Computed values

| compound | space group | system | expt. | functional | remark | result |
|---|---|---|---|---|---|---|
| non-crystalline Hf0.5La0.39Si0.11O1.475N0.22 | - | - | - | r2SCAN+rVV10 | a learned potential made the glass | vibrational entropy at room temperature 2.65 k_B per atom; zero-point vibrational energy (ZPVE) 64.9 meV/atom |
| Ta2NbCr | No. 123 | - | - | r2SCAN | - | E_hull 89 meV/atom; atomisation energy per atom 6.37 eV per atom; DOS at EF 1.11 per eV per atom; γ_band 10.48 mJ/(mol K²); calculated density 12.82 g/cc; SOC-corrected formation energy 0.075 eV per atom |
| Ti4Ru5Zn | P4/mmm | - | - | r2SCAN | - | E_hull 2 meV/atom; atomisation energy per atom 5.86 eV per atom; DOS at EF 0.42 per eV per atom; γ_band 10.0 mJ/(mol K²); calculated density 8.91 g/cc |
| Zr2VW3 | No. 123 | - | - | PBEsol+DMFT | - | γ 20.622 mJ/(mol K²) |
| CoNi8 | No. 139 | - | - | r2SCAN | - | lattice vibrational entropy at 50 K 8.1 J/(mol K); lattice vibrational entropy at 100 K 54.0 J/(mol K); lattice vibrational entropy at 200 K 158.4 J/(mol K); lattice vibrational entropy at 298 K 235.8 J/(mol K); lattice vibrational entropy at 600 K 385.2 J/(mol K); lattice vibrational entropy at 1000 K 498.6 J/(mol K) |
| SnNbF6 | No. 12 | - | - | PET-OMat, harmonic, at constant volume, on a structure that the potential relaxed and DFT didn't | - | lattice specific heat Cv at 298 K (harmonic phonons, ML potential) 176.0 J/(mol K) |
| jacobsite (manganese ferrite) (MnFe2O4) | - | - | heat capacity 149.22 J/(mol K) (298 K) | r2SCAN+U+rVV10, quasi-harmonic to first order, at constant pressure, with the electrons' part, if any | - | Cp(300 K) from r2SCAN+U 137.9 J/(mol K) |
| SrRh2SnAs | P4/nmm | - | - | r2SCAN | - | E_hull 23 meV/atom; atomisation energy per atom 4.53 eV per atom; DOS at EF 0.67 per eV per atom; γ_band 7.85 mJ/(mol K²); calculated density 8.06 g/cc; SOC-corrected formation energy -0.769 eV per atom |
| Y4RhTeSe2 | No. 10 | - | - | r2SCAN+rVV10 | - | E_hull 83 meV/atom; atomisation energy per atom 5.46 eV per atom; DOS at EF 0.65 per eV per atom; γ_band 12.24 mJ/(mol K²); calculated density 6.10 g/cc; SOC-corrected formation energy -1.572 eV per atom |
| RbScHBP2O9 | P-1 | - | - | r2SCAN | - | lattice vibrational entropy at 50 K 18 J/(mol K); lattice vibrational entropy at 100 K 61 J/(mol K); lattice vibrational entropy at 200 K 153 J/(mol K); lattice vibrational entropy at 298 K 232 J/(mol K); lattice vibrational entropy at 600 K 422 J/(mol K); lattice vibrational entropy at 1000 K 590 J/(mol K) |
| non-crystalline (Al2O3)0.483(Sc2O3)0.183(SiO2)0.333 | - | - | - | r2SCAN+rVV10 | a learned potential made the glass | vibrational entropy at room temperature 1.71 k_B per atom; zero-point vibrational energy (ZPVE) 89.8 meV/atom |
| Rb2NiF4 | No. 139 | - | - | r2SCAN+U | - | lattice vibrational entropy at 50 K 21.0 J/(mol K); lattice vibrational entropy at 100 K 68.6 J/(mol K); lattice vibrational entropy at 200 K 152.6 J/(mol K); lattice vibrational entropy at 298 K 213.5 J/(mol K); lattice vibrational entropy at 600 K 329.0 J/(mol K); lattice vibrational entropy at 1000 K 416.5 J/(mol K) |
| ordered Fe3Si0.5Ge0.5 | No. 115 | superlattice, 2/2 stacking | - | PBEsol+DMFT | - | γ 80.24 mJ/(mol K²) |
| Mg2Ag8Au | No. 12 | - | - | r2SCAN | - | E_hull 59 meV/atom; atomisation energy per atom 2.81 eV per atom; DOS at EF 0.26 per eV per atom; γ_band 6.7 mJ/(mol K²); calculated density 9.57 g/cc; SOC-corrected formation energy -0.099 eV per atom |
| Cr7Ga3 | No. 12 | - | - | PBEsol+DMFT | - | γ 49.00 mJ/(mol K²) |
| Y2Hf4Al3C3 | No. 15 | - | - | r2SCAN | - | E_hull 52 meV/atom; atomisation energy per atom 6.36 eV per atom; DOS at EF 0.32 per eV per atom; γ_band 9.1 mJ/(mol K²); calculated density 7.93 g/cc; SOC-corrected formation energy -0.753 eV per atom |
| RuGeSi | No. 129 | - | - | PBEsol+DMFT | - | γ 2.367 mJ/(mol K²) |
| BaSr2CaTe4 | No. 10 | - | - | r2SCAN+rVV10 | - | molar heat capacity at constant volume at 50 K 108.8 J/(mol K); molar heat capacity at constant volume at 100 K 167.2 J/(mol K); molar heat capacity at constant volume at 200 K 190.4 J/(mol K); molar heat capacity at constant volume at 298 K 195.2 J/(mol K); molar heat capacity at constant volume at 600 K 198.4 J/(mol K); molar heat capacity at constant volume at 1000 K 199.2 J/(mol K) |
| SrCaLa2S4 | P2/m | - | - | r2SCAN+rVV10 | - | E_hull 63 meV/atom; atomisation energy per atom 5.53 eV per atom; DOS at EF 0.41 per eV per atom; γ_band 7.68 mJ/(mol K²); calculated density 4.42 g/cc |
| GeTa2Te4 | P21/c | - | - | r2SCAN+rVV10 | - | E_hull 0.0 meV/atom; atomisation energy per atom 4.82 eV per atom; DOS at EF 0.03 per eV per atom; γ_band 0.49 mJ/(mol K²); calculated density 8.51 g/cc; SOC-corrected formation energy -0.419 eV per atom |
| Ba2FeNi2N2 | No. 64 | - | - | r2SCAN | - | E_hull 64 meV/atom; atomisation energy per atom 4.42 eV per atom; DOS at EF 0.34 per eV per atom; γ_band 5.60 mJ/(mol K²); calculated density 5.67 g/cc |
| HfMoC2 | No. 160 | - | - | PBEsol+DMFT | - | γ 0.376 mJ/(mol K²) |
| MoVPt2Se8 | No. 3 | - | - | PBEsol+DMFT | - | γ 19.26 mJ/(mol K²) |
| TiWC2 | No. 166 | - | - | r2SCAN | - | E_hull 110 meV/atom; atomisation energy per atom 7.47 eV per atom; DOS at EF 0.29 per eV per atom; γ_band 2.68 mJ/(mol K²); calculated density 10.42 g/cc; SOC-corrected formation energy -0.484 eV per atom |
| PdAu2Ga3 | No. 26 | - | - | r2SCAN | - | E_hull 30 meV/atom; atomisation energy per atom 3.58 eV per atom; DOS at EF 0.21 per eV per atom; γ_band 3.00 mJ/(mol K²); calculated density 11.72 g/cc; SOC-corrected formation energy -0.344 eV per atom |
| Sr2Pd2Sb | No. 15 | - | - | r2SCAN+rVV10 | - | E_hull 57 meV/atom; atomisation energy per atom 3.98 eV per atom; DOS at EF 0.40 per eV per atom; γ_band 4.75 mJ/(mol K²); calculated density 6.86 g/cc; SOC-corrected formation energy -0.860 eV per atom |
| K6MgCl8 | No. 225 | - | - | r2SCAN, harmonic, at constant volume | - | CV(298 K) from r2SCAN harmonic phonons 360 J/(mol K) |
| Co6ZnIn5 | No. 65 | - | - | r2SCAN | - | E_hull 198 meV/atom; atomisation energy per atom 3.31 eV per atom; DOS at EF 0.35 per eV per atom; γ_band 10.0 mJ/(mol K²); calculated density 9.29 g/cc |
| non-crystalline Si0.65La0.35O0.644N0.787 | - | - | - | r2SCAN+rVV10 | a learned potential made the glass | vibrational entropy at room temperature 1.98 k_B per atom; zero-point vibrational energy (ZPVE) 89.6 meV/atom |
| Pd3S2 | R32 | (10-11) surface, 4.4 Å film | - | PBEsol+DMFT | - | γ 5.815 mJ/(mol K²) |
| cotunnite-type lead bromide (PbBr2) | No. 62 | at 2 GPa | PbBr2 (Pnma) at ambient pressure: heat capacity 80.54 J/(mol K) (298 K), standard entropy 161.5 J/(mol K) (298.15 K, evaluated compilation) | r2SCAN | - | lowest ω_opt(Γ) (< 0 if imaginary) 23.47 cm^-1; average linear CTE at room temperature 20.08 ppm/K; mode-averaged Grüneisen parameter at room temperature 1.518; Cp(300 K) 75.63 J/(mol K); absolute entropy at 298.15 K 151.14 J/(mol K) |
| BaNi4Ga6 | No. 187 | - | - | r2SCAN | - | E_hull 114 meV/atom; atomisation energy per atom 3.77 eV per atom; DOS at EF 0.35 per eV per atom; γ_band 9.2 mJ/(mol K²); calculated density 7.62 g/cc |